DFT results

YSc2HfS6 (No. 146)
functional: r2SCAN
convex hull distance ΔE_hull: 83 meV/atom
E_coh per atom: 5.70 eV/atom
DOS(E_F): 0.49 per eV per atom
bare linear specific-heat coefficient γ_b: 11.6 mJ/(mol K²)
crystallographic density D_x: 4.13 g/cc
formation energy per atom including spin-orbit coupling: -2.069 eV/atom

CrPd12Cu3 (No. 123)
functional: r2SCAN
convex hull distance ΔE_hull: 6 meV/atom
E_coh per atom: 4.11 eV/atom
DOS(E_F): 1.15 per eV per atom
bare linear specific-heat coefficient γ_b: 43.4 mJ/(mol K²)
crystallographic density D_x: 11.05 g/cc

V5NiPd4 (No. 123)
functional: r2SCAN
convex hull distance ΔE_hull: 56 meV/atom
E_coh per atom: 4.64 eV/atom
DOS(E_F): 0.91 per eV per atom
bare linear specific-heat coefficient γ_b: 21.4 mJ/(mol K²)
crystallographic density D_x: 8.92 g/cc

MnGa4 (No. 229)
functional: PBEsol+DMFT
Sommerfeld coefficient: 19.105 mJ/(mol K²)
measured: Sommerfeld coefficient 9.15 mJ/(mol K²) (at low temperatures, by relaxation calorimetry, on several crystals glued together)

CaCoSn3 (I4mm)
functional: r2SCAN
convex hull distance ΔE_hull: 94 meV/atom
E_coh per atom: 3.55 eV/atom
DOS(E_F): 0.44 per eV per atom
bare linear specific-heat coefficient γ_b: 5.15 mJ/(mol K²)
crystallographic density D_x: 6.46 g/cc
formation energy per atom including spin-orbit coupling: -0.234 eV/atom

RbBaPS4 (No. 62)
functional: r2SCAN+rVV10
C_v(50 K): 62.3 J/(mol K)
C_v(100 K): 103.6 J/(mol K)
C_v(200 K): 139.3 J/(mol K)
C_v(298 K): 154.7 J/(mol K)
C_v(600 K): 168.7 J/(mol K)
C_v(1000 K): 172.2 J/(mol K)

LaNiO3 (No. 167)
functional: r2SCAN, harmonic
lattice vibrational entropy (r2SCAN, T = 298 K): 109.0 J/(mol K)
ω_max(Γ) (r2SCAN, no LO-TO splitting): 564 1/cm
r²SCAN minimum phonon frequency (negative if imaginary, otherwise set to 0): 0 1/cm
lowest zone-center optical phonon frequency from r2SCAN (imaginary modes shown as negative): 43 1/cm
mode-averaged phonon frequency ω_avg from the r2SCAN meta-GGA: 298 1/cm
r2SCAN ZPE: 55.5 meV/atom

Rh3Ni4 (No. 139)
functional: PBEsol+DMFT
Sommerfeld coefficient: 60.081 mJ/(mol K²)

Sr2ZnZrS5 (No. 36)
functional: r2SCAN
C_v(50 K): 61.2 J/(mol K)
C_v(100 K): 131.4 J/(mol K)
C_v(200 K): 189.9 J/(mol K)
C_v(298 K): 207.9 J/(mol K)
C_v(600 K): 220.5 J/(mol K)
C_v(1000 K): 223.2 J/(mol K)

MgNbOsAl (No. 216)
functional: r2SCAN
C_v(50 K): 16.0 J/(mol K)
C_v(100 K): 46.4 J/(mol K)
C_v(200 K): 78.0 J/(mol K)
C_v(298 K): 88.8 J/(mol K)
C_v(600 K): 96.8 J/(mol K)
C_v(1000 K): 98.8 J/(mol K)

FePd5Cu2 (Fmm2)
functional: r2SCAN
convex hull distance ΔE_hull: 66 meV/atom
E_coh per atom: 4.21 eV/atom
DOS(E_F): 0.55 per eV per atom
bare linear specific-heat coefficient γ_b: 10.32 mJ/(mol K²)
crystallographic density D_x: 10.66 g/cc

Y2Cu2O5 (No. 12), (010) slab, 5.8 Å film
functional: PBEsol+DMFT
Sommerfeld coefficient: 42.498 mJ/(mol K²)

BaCu2SiSe3S (No. 1)
functional: r2SCAN+rVV10
C_v(50 K): 80.0 J/(mol K)
C_v(100 K): 131.2 J/(mol K)
C_v(200 K): 171.2 J/(mol K)
C_v(298 K): 184.8 J/(mol K)
C_v(600 K): 195.2 J/(mol K)
C_v(1000 K): 198.4 J/(mol K)

Ca3Au6Zn5 (Pmmn)
functional: r2SCAN
convex hull distance ΔE_hull: 18 meV/atom
E_coh per atom: 2.99 eV/atom
DOS(E_F): 0.38 per eV per atom
bare linear specific-heat coefficient γ_b: 12.6 mJ/(mol K²)
crystallographic density D_x: 9.99 g/cc
formation energy per atom including spin-orbit coupling: -0.567 eV/atom

RuPt3 (No. 221)
functional: PBEsol+DMFT
Sommerfeld coefficient: 17.080 mJ/(mol K²)

BaCa2P2 (No. 164)
functional: PET-OMAD-S (machine-learned potential)
wavenumber of the lowest-lying optical phonon at the Brillouin zone centre (negative if imaginary): 81.21 1/cm
directionally averaged linear coefficient of thermal expansion (CTE) at 300 K: 9.250 10⁻⁶/K
in-plane (⊥ c) coefficient of linear thermal expansion at 300 K: 12.95 10⁻⁶/K
linear thermal expansion coefficient parallel to the c axis at 300 K: 1.848 10⁻⁶/K
average Grüneisen parameter at 300 K: 0.841
isobaric heat capacity at 300 K: 118.50 J/(mol K)

Pt5NiAs (No. 123)
functional: PBEsol+DMFT
Sommerfeld coefficient: 25.221 mJ/(mol K²)

half-Heusler ZrPtSn
functional: r2SCAN
C_v(50 K): 22.8 J/(mol K)
C_v(100 K): 51.0 J/(mol K)
C_v(200 K): 67.5 J/(mol K)
C_v(298 K): 71.4 J/(mol K)
C_v(600 K): 73.8 J/(mol K)
C_v(1000 K): 74.4 J/(mol K)

Y2Sc2C2N (C2/m)
functional: r2SCAN
convex hull distance ΔE_hull: 95 meV/atom
E_coh per atom: 6.08 eV/atom
DOS(E_F): 0.09 per eV per atom
bare linear specific-heat coefficient γ_b: 1.47 mJ/(mol K²)
crystallographic density D_x: 4.41 g/cc

Ba2SrS3 (No. 164)
functional: PET-OMAD-S (machine-learned potential)
wavenumber of the lowest-lying optical phonon at the Brillouin zone centre (negative if imaginary): 65.17 1/cm
directionally averaged linear coefficient of thermal expansion (CTE) at 300 K: 13.76 10⁻⁶/K
in-plane (⊥ c) coefficient of linear thermal expansion at 300 K: 12.56 10⁻⁶/K
linear thermal expansion coefficient parallel to the c axis at 300 K: 16.15 10⁻⁶/K
average Grüneisen parameter at 300 K: 1.456
isobaric heat capacity at 300 K: 146.34 J/(mol K)

Pd2PtIn (No. 123)
functional: r2SCAN
convex hull distance ΔE_hull: 14 meV/atom
E_coh per atom: 4.54 eV/atom
DOS(E_F): 0.68 per eV per atom
bare linear specific-heat coefficient γ_b: 6.44 mJ/(mol K²)
crystallographic density D_x: 13.53 g/cc
formation energy per atom including spin-orbit coupling: -0.453 eV/atom

Zr3NbN4 (No. 166)
functional: r2SCAN
convex hull distance ΔE_hull: 67 meV/atom
E_coh per atom: 7.06 eV/atom
DOS(E_F): 0.35 per eV per atom
bare linear specific-heat coefficient γ_b: 6.56 mJ/(mol K²)
crystallographic density D_x: 7.50 g/cc

VSe2 (No. 160)
functional: PBEsol+DMFT
Sommerfeld coefficient: 14.430 mJ/(mol K²)

BaTa2O6 (No. 55)
functional: r2SCAN, harmonic
upper-to-lower edge frequency ratio of the lowest phonon band gap (r2SCAN, 1 if no gap): 1.01
r2SCAN ZPE: 63.7 meV/atom
lattice vibrational entropy (r2SCAN, T = 298 K): 199.8 J/(mol K)